Simulation summary

1. Ba4Zr3PbO12 (Im-3m), -0.8% uniaxial strain along [111]: r²SCAN lowest optical phonon at the zone centre (negative if imaginary) 48.30 cm⁻¹
2. L12 trititanium aluminide: r²SCAN bulk modulus 109 GPa; vs observed: Ti3Al (P63/mmc): bulk modulus 113 GPa
3. TaPtSe3Te (Cm), sheet, 4 layers: rev-vdW-DF2 density of states within about 0.2 eV of the Fermi level 0.557 states/eV per atom
4. Tl2Cu2SnTe4 (Fmm2): the study of doping limits (r²SCAN+rVV10, against HSE06's band edges) n-type doping limit below the conduction-band bottom 0.18 eV, p-type doping limit above the valence-band top 0.31 eV
5. YMgSn2 (I-42m): r²SCAN nearest neighbours (Sn–Sn) 2.95 Å, nearest neighbours (Mg–Sn) 3.02 Å, nearest neighbours (Y–Sn) 3.13 Å
6. MgScCu4 (F-43m), ε_[111] = -1%, uniaxial: HSE06 lowest optical phonon at the zone centre (negative if imaginary) 106.6 cm⁻¹
7. VMoN2 (P63/mmc): r²SCAN absorption of a small sphere in water (400 to 700 nm) 14 μm²/μm³, absorption of a small sphere in water (700 to 1350 nm) 5.6 μm²/μm³
8. AgCu2Al5 (Cm), Ge substituting for Al (next to 3 Ag, 5 Al and 5 Cu), 1 in 15: PET-OMAD-S (machine-learned potential) substitution energy 0.53 eV